When N on Si's site in BaSi2O2N2 (Pbcn) is calculated with r2SCAN with HSE06 band edges, the unpaired electrons (charge +1) is 0.00, the unpaired electrons (charge -1) is 0.00, the unpaired electrons (charge -2) is 1 and the unpaired electrons (charge -3) is 0.00. When YU2O6 (Imm2) is calculated with r2SCAN+U, the formation energy is -3.74 eV/atom. When interstitial Lu in LaLuO3 (Pnma) is calculated with r2SCAN with HSE06 band edges, the transition level above valence band (+3/+2) is 4.48 eV, the transition level below conduction band (+3/+2) is 1.88 eV, the transition level above valence band (+2/+1) is 4.71 eV, the transition level below conduction band (+2/+1) is 1.65 eV, the transition level above valence band (+1/0) is 5.04 eV and the transition level below conduction band (+1/0) is 1.32 eV. When β-V2N (P-31m) is calculated with PBEsol, the volume is 10.2 Å³/atom. When monoclinic NaCeIn2Cl6 (C2/m) is calculated with r2SCAN+U, the electron density of states mass is 22 m_e, the effective density of conduction states at 300 K is 2.6e+21 per cm³, the distance to the next conduction band of its spin is 0.00 eV, the distance to the conduction bottom of the other spin is 0.36 eV, the hole density of states mass is 20 m_e and the effective density of valence states at 300 K is 2.2e+21 per cm³. When cubic Pb2NdAl3O8 (Pn-3m) is calculated with r2SCAN shifted to the HSE06 gap, the onset of direct absorption at 10 per μm is 5.01 eV, the direct absorption at 589 nm is 0.00 per μm and the efficiency of an ideal solar cell 0.5 μm thick by direct absorption is 0.0 %. When In2GaBSb4 (Pmm2) is calculated with PBEsol, the lowest optical phonon at the zone centre (negative if imaginary) is 39.84 cm⁻¹. When tetragonal Sc3PdAl12 (P4/mmm) is calculated with r2SCAN, the interband ε2 (3 eV) is 19 and the interband ε2 (5 eV) is 9.2. When an aluminum–lanthanum defect pair (Al(Zr)–La(Zr)) in HfZrO4 (Pc) (long-range-ordered alloy) is calculated with HSE06, the binding energy (positive if they attract) (Al_Zr(-1) + La_Zr(-1) → Al_Zr–La_Zr(-2)) is 0.15 eV. We ran r2SCAN on tetragonal CuGaAl4Se8 (P-42m) and found that its distance to the next valence band is 0.00 eV. We ran r2SCAN+rVV10 on C4H10N4O2 (P21/c) and found that its volume is 7.7 Å³/atom. Experimentally, it has a volume of 8.16 Å³/atom (173 K, diffraction). When a film of Ca(110) on MgSc2S4(110) is calculated with r2SCAN+rVV10 with HSE06 band edges (remark: this method failed a lab check: a barrier's change between two metals on one substrate), the electron barrier is 0.01 eV and the hole barrier is 2.59 eV. We ran r2SCAN on a random substitutional alloy of LaxY1−xNbO4 (x = 0.5) (C2/c) and found that its volume is 13.1 Å³/atom. We ran PBEsol on trigonal BaPtWO6 (P312) and found that its volume is 15.2 Å³/atom. When hexagonal Ti6RhTe2 (P-62m) is calculated with PBEsol+SOC, the density of states within about 0.2 eV of the Fermi level is 0.893 states/eV per atom. We ran r2SCAN on orthorhombic La2MgGaS5 (Cmc21) and found that its formation energy is -1.85 eV/atom.